Computed values

Calculations on orthorhombic HfNi2B2 (space group Fmmm) with r2SCAN meta-GGA yield a calculated E_gap of 0.00 eV. With PBEsol+D3(BJ), we obtain for trigonal Pb3Hg5S6Se2 (space group P3m1) a calculated E_gap of 0.00 eV. With DD-PBE0, we obtain for trigonal IrSeF (space group P3m1) (lattice fixed to that of IrSF) a calculated E_gap of 2.05 eV. Calculations on rhombohedral TlIrS2 (space group R-3m) with HSE06 hybrid DFT yield a calculated E_gap of 0.50 eV. With HSE06 hybrid DFT, we obtain for monoclinic Ca2GaGeAs(010) surface (space group P21/m) (4.1 Å thin film) a calculated E_gap of 0.85 eV. With HSE06 hybrid DFT, we obtain for trigonal BaCoTeO6 (space group P312) a calculated E_gap of 3.15 eV. With r2SCAN meta-GGA, we obtain for Ca2Pd3GaSi4 (space group P-4m2) a calculated E_gap of 0.00 eV. With r2SCAN meta-GGA, we obtain for α-AgF2 (space group Pbca) a calculated E_gap of 0.74 eV. Experimentally, it has a band gap of 2.2 eV (alpha-AgF2, ceramic, spectroscopic ellipsometry). Calculations on trigonal CsSrIrH6 (space group P312) with r2SCAN meta-GGA yield a calculated E_gap of 2.83 eV. With HSE06 hybrid DFT, we obtain for orthorhombic ZrTa2C (space group Cmmm) (-1% isotropic strain within the (001) plane) a calculated E_gap of 0.00 eV. With HSE06 hybrid DFT, we obtain for triclinic TcSi23O47F (space group P1) a calculated E_gap of 3.32 eV. Calculations on triclinic antimony oxysulfide (Sb2OS2) (space group P-1) with HSE06+D3 yield a calculated E_gap of 1.79 eV.